When CsCl-type nickel monoaluminide is calculated with MS2, the density of states within about 0.2 eV of the Fermi level is 0.418 states/eV per atom and the mean Fermi velocity is 6.929 10⁵ m/s.
We ran r²SCAN+rVV10 on BiSn4AsTe4 (R-3m) and found that its density is 6.87 g/cm³, its energy above competing phases is 22 meV/atom, its cohesive energy is 3.16 eV/atom and its states at Fermi level is 0.04 per eV per atom.
We ran the Wannier-Mott model (on r²SCAN's masses and permittivity) on NOI (Pnma) and found that its binding energy of the exciton by the Wannier-Mott model is 0.199 eV and its radius of the exciton by the Wannier-Mott model is 5.5 Å.
We ran DFT (r2SCAN) on CsUO3Br (P21/m) and found that its density is 5.66 g/cm³, its energy above competing phases is -28 meV/atom and its cohesive energy is 5.52 eV/atom.
We ran DFT (r2SCAN) on HgZn(SCN)4 (I-4) and found that its volume is 20.3 Å³ per atom. When HgZn(SCN)4 (I-4) is measured, the volume is 19.51 Å³/atom (293 K, diffraction).
We ran PBEsol+DMFT at 600 K with a fixed double counting, paramagnetic on CaLaNi8C2 (calcium lanthanum nickel carbide) (P6/mmm) and found that its paramagnet's gap by DMFT is 0.0 eV, its mass enhancement by DMFT is 1.4, its electronic heat capacity coefficient γ by DMFT, per formula unit is 25.1 mJ/(mol K²), its largest instantaneous local moment along one axis by DMFT is 1.03 μB and its paramagnet's largest lasting local moment along one axis by DMFT is 0.2 μB.
We ran DFT (r2SCAN) on Li2CaGe (lithium calcium germanide) (Fm-3m) and found that its computed band gap is 0.14 eV.
We ran DFT (LDA) on Pd2GaSb (Pmn21) and found that its formation energy is -0.54 eV per atom.